At the HISS+SOC level, the tetragonal Tl4InBr5 (110) surface (I4/m) (14.6 Å film) shows a surface ionization energy of 5.7 eV. At the hybrid DFT (HSE06) level, the tetragonal Cs3CoBr5 (101) surface (I4/mcm) (outermost layer half a plane of Br, subsurface Br and Cs, from the bulk band edges) shows a surface ionization energy of 7.0 eV. At the hybrid DFT (HSE06) level, the tetragonal Ti3Ni4Sb4 (101) surface (I-42m) (outermost layer Ni, subsurface TiSb and Ni, from the bulk band edges) shows a surface ionization energy of 4.6 eV. At the hybrid DFT (HSE06) level, the (11-20) surface of SrZn2P2 (P-3m1) (8.1 Å film) shows a surface ionization energy of 4.3 eV. In the lab, SrZn2P2 (P-3m1) shows a surface ionisation energy of 5 eV (powder, photoelectron yield spectroscopy). According to DFT (r2SCAN), the trigonal Ba2Zn2O2TeSe (10-10) surface (P3m1) (outermost layer half a plane of Zn2O2, subsurface BaTe, from the bulk band edges) has a surface ionization energy of 4.3 eV. At the DFT (r2SCAN) level, the orthorhombic SrHo2S4 (001) surface (Pnma) (outermost layer S, subsurface S and Sr, from the bulk band edges) (remark: 4f levels left out) shows a surface ionization energy of 6.0 eV. According to r2SCAN+rVV10, the orthorhombic BaAg2Te2 (100) surface (Pnma) (outermost layer Ba, subsurface Te, from the bulk band edges) has a surface ionization energy of 3.7 eV. According to hybrid DFT (HSE06), the orthorhombic ZnGaAlO4 (001) surface (Imma) (outermost layer half a plane of Zn, subsurface 2 O, from the bulk band edges) has a surface ionization energy of 7.3 eV. According to r2SCAN+rVV10, the (001) surface of Cd5TeS4 (I-4m2) (ending in half a plane of Cd over S, Cd, S, Cd, S, Cd and S, from the bulk band edges) has a surface ionization energy of 5.4 eV. According to hybrid DFT (HSE06), the tetragonal Nb2Rh2GaSb (001) surface (I-42d) (outermost layer half a plane of Rh, subsurface Nb2GaSb, from the bulk band edges) has a surface ionization energy of 4.5 eV. At the r2SCAN+U level, the (100) surface of K4Fe2O5 (P21/c) (ending in K over O, from the bulk band edges) shows a surface ionization energy of 3.5 eV. At the r2SCAN+rVV10 level, the orthorhombic C12H12HoNaO12 (110) surface (C2221) (outermost layer 2 H (out of H2O), subsurface O (out of H2O) and H, from the bulk band edges) (remark: 4f levels left out) shows a surface ionization energy of 6.6 eV. According to DFT (r2SCAN), the orthorhombic YTi2O5 (010) surface (Pmmn) (outermost layer O, subsurface Ti, from the bulk band edges) has a surface ionization energy of 2.7 eV. According to r2SCAN+rVV10, the orthorhombic CaPdO3 (130) surface (Cmcm) has a surface ionization energy of 4.6 eV. According to hybrid DFT (HSE06), the triclinic YSc3(BO3)4 (010) surface (P-1) (outermost layer O, subsurface O and Sc2B2O2, from the bulk band edges) has a surface ionization energy of 8.3 eV. According to hybrid DFT (HSE06), the (031) surface of RbLi6(BO3)2F (Pnma) (ending in 2 Li over Rb, from the bulk band edges) has a surface ionization energy of 5.9 eV. According to hybrid DFT (HSE06), the (331) surface of Cs2GeCl6 (Fm-3m) (ending in 2 Cl over CsCl, from the bulk band edges) has a surface ionization energy of 7.9 eV. At the hybrid DFT (HSE06) level, the (11-1) surface of AgSiF5 (C2/c) (ending in Ag over F, from the bulk band edges) shows a surface ionization energy of 7.8 eV. According to PBEsol+U, the monoclinic NbVO5 (010) surface (P21/m) (3.7 Å film) has a surface ionization energy of 6.8 eV. According to DFT (r2SCAN), the monoclinic InMnF3 (100) surface (C2/m) (16.2 Å film) (remark: not the ground state) has a surface ionization energy of 4.7 eV. According to DFT (r2SCAN), the orthorhombic Sr2PbO4 (010) surface (Pbam) (outermost layer Sr, subsurface O, from the bulk band edges) has a surface ionization energy of 4.6 eV. At the DFT (r2SCAN) level, the (100) surface of CaB3O5(OH) (Pna21) (ending in O over H, from the bulk band edges) shows a surface ionization energy of 7.4 eV. According to hybrid DFT (HSE06), the (110) surface of MgZn7Se8 (F-43m) (ending in Zn4Se4 over MgZn3Se4, from the bulk band edges) has a surface ionization energy of 6.5 eV. According to DFT (r2SCAN), the cubic BiIrS (110) surface (P213) (outermost layer S, subsurface Ir, from the bulk band edges) has a surface ionization energy of 5.0 eV.